{"formula": "Be2SSe", "sg": "P-4m2, No. 115", "case": "at a pressure of 1.5 GPa", "xc": "SOGGA", "remark": "without LO-TO splitting", "highest zone-center phonon [cm-1]": 647}
{"formula": "MgGeP2", "sg": "I-42d", "case": "-2% biaxial strain in the (100) plane", "xc": "HISS+SOC", "remark": "without LO-TO splitting", "highest zone-center phonon [cm-1]": 418}
{"formula": "Ca2Nb2O7", "sg": "Cmc21", "case": "on the lattice of Sr2Nb2O7", "xc": "SevenNet-0 (machine-learned potential)", "remark": "without LO-TO splitting", "highest zone-center phonon [cm-1]": 866}
{"formula": "MgIrTaO6", "sg": "P4_2nm, No. 102", "xc": "r2SCAN", "remark": "without LO-TO splitting", "highest zone-center phonon [cm-1]": 838}
{"formula": "Pb2Si3", "sg": "R-3m", "xc": "r2SCAN", "remark": "without LO-TO splitting", "highest zone-center phonon [cm-1]": 464}
{"formula": "aluminium arsenide (AlAs)", "case": "+1% (111) biaxial strain", "xc": "PBEsol", "remark": "without LO-TO splitting", "highest zone-center phonon [cm-1]": 350, "expt.": "unstrained AlAs (zinc blende, F-43m): highest zone-centre phonon = 363 cm⁻¹ (Raman)"}
{"formula": "2H delafossite silver aluminium oxide", "xc": "r2SCAN", "remark": "without LO-TO splitting", "highest zone-center phonon [cm-1]": 807, "expt.": "AgAlO2 (3-layer polytype, R-3m): highest zone-centre phonon = 711 cm⁻¹ (powder, Raman)"}
{"formula": "MgSc2Zr", "sg": "P4/mmm, No. 123", "xc": "vdW-DF3-opt2", "remark": "without LO-TO splitting", "highest zone-center phonon [cm-1]": 240}
{"formula": "BiScCr2O6", "sg": "R3", "xc": "r2SCAN+U", "remark": "without LO-TO splitting", "highest zone-center phonon [cm-1]": 686}
{"formula": "Zr2Nb2CB3", "sg": "Cmmm, No. 65", "xc": "PBEsol", "remark": "without LO-TO splitting", "highest zone-center phonon [cm-1]": 667}
{"formula": "CrB", "sg": "Cmcm", "case": "+2.25% shear strain between [001] and [010]", "xc": "HSE06", "remark": "without LO-TO splitting", "highest zone-center phonon [cm-1]": 848}
{"formula": "Ni2In5", "sg": "C2/m, No. 12", "xc": "SevenNet-0 (machine-learned potential)", "remark": "without LO-TO splitting", "highest zone-center phonon [cm-1]": 210}
{"formula": "niobium diphosphide (NbP2)", "sg": "C2/m, No. 12", "case": "+1% biaxial strain in (001), no Poisson relaxation", "xc": "PBEsol", "remark": "without LO-TO splitting", "highest zone-center phonon [cm-1]": 424}
{"formula": "rhombohedral KNbO3", "sg": "R3m", "case": "+2% biaxial strain in the (0001) plane, other dimensions held", "xc": "PBEsol", "remark": "without LO-TO splitting", "highest zone-center phonon [cm-1]": 568, "expt.": "unstrained KNbO3 (R3m): highest zone-centre phonon = 600 cm⁻¹ (A1(TO) frequency)"}
{"formula": "Sc4SbS3", "sg": "Pmm2, No. 25", "xc": "PBEsol", "remark": "without LO-TO splitting", "highest zone-center phonon [cm-1]": 328}
{"formula": "Ir2Si", "sg": "P-62m, No. 189", "xc": "PBEsol", "remark": "without LO-TO splitting", "highest zone-center phonon [cm-1]": 450}